Computed values

| Formula | Space group | Functional | Remark | Formation energy per atom [eV per atom] | measured |
|---|---|---|---|---|---|
| ordered Pb2ZnS1.5Se1.5 | C2/m, No. 12 | PBEsol | - | -0.47 | - |
| LiNi3 | I4/mmm, No. 139 | BEEF-vdW | doubtful: it includes the strain energy of another functional's geometry | 0.01 | - |
| AuCu6Si | Amm2, No. 38 | r2SCAN | - | -0.01 | - |
| SrZn2As2O8 | P2_1/c, No. 14 | r2SCAN | - | -1.88 | - |
| InSn2Te3 | P-3m1 | r2SCAN+rVV10 | - | -0.31 | - |
| Mo3RuCN | Imm2, No. 44 | r2SCAN | - | -0.06 | - |
| LiBaBiICl5 | P1 | PET-OMat-S (machine-learned potential) | - | -1.76 | - |
| BaCaAuN | Cmcm | r2SCAN | - | -0.85 | - |
| MgSeO4 | Cmce, No. 64 | r2SCAN | - | -1.51 | MgSeO4 (phase not stated): formation enthalpy = -968.51 kJ/mol (298 K) |
| Rh2SrSiGe | I4mm, No. 107 | MS1 | doubtful: it includes the strain energy of another functional's geometry | -0.84 | - |
| MoV2O7 | P4mm, No. 99 | r2SCAN+U+rVV10 | - | -2.09 | - |
| Ti8SnGe7Sb4Te4 | Cmm2 | r2SCAN | - | -0.49 | - |
| As | P-3m1, No. 164 | r2SCAN+rVV10 | - | 0.01 | As (yellow): formation enthalpy = 14.6 kJ/mol (298 K) |
| Cu4V3Ta | Pmm2, No. 25 | PET-OMat-S (machine-learned potential) | - | 0.10 | - |
| Bi2Sc2Cs2S | I4/mmm, No. 139 | r2SCAN+rVV10 | - | -1.17 | - |
| Zn2CaCl6 | C2/m, No. 12 | r2SCAN+rVV10 | - | -1.84 | - |
| C30H24N4O2 | P1, No. 1 | r2SCAN+rVV10 | - | -0.06 | - |
| Ca2Pd3AuSi4 | P-4m2 | r2SCAN | - | -0.74 | - |
| Ba7RhAu4 | Cm | r2SCAN | - | -0.57 | - |
| Sc2I3Br | C2/m | r2SCAN+rVV10 | - | -1.42 | - |
| ZnSn3Cd2O6 | P4mm, No. 99 | LDA | doubtful: it includes the strain energy of another functional's geometry | -1.40 | - |
| Cs2Y2ZrS6 | C2/m | r2SCAN+rVV10 | - | -2.10 | - |
| RhPd5Se12 | C2/m, No. 12 | r2SCAN+rVV10 | - | -0.34 | - |
| Ir2TiO5 | Cc, No. 9 | HSEsol | - | -1.59 | - |
| delta-CsPbI3 | Pnma | LAK | - | -1.20 | formation enthalpy = -538.9 kJ/mol (solution calorimetry in DMSO) |
| Zn2Au3Ba | Cmcm, No. 63 | r2SCAN | - | -0.58 | - |
| Cs3Ag2I | P4/mmm | HSE06 | - | -0.51 | - |
| CdNi2Lu | Fm-3m, No. 225 | r2SCAN | - | -0.22 | - |
| SrNpAs2 | R-3m | r2SCAN+rVV10 | - | -1.34 | - |
| RuV2O7 | C2/m | r2SCAN+rVV10 | - | -2.10 | - |
| InBa2SbSe5 | Cmc2_1, No. 36 | vdW-DF-cx | - | -1.22 | - |
| InSrIO6 | P-31c, No. 163 | r2SCAN | - | -1.56 | - |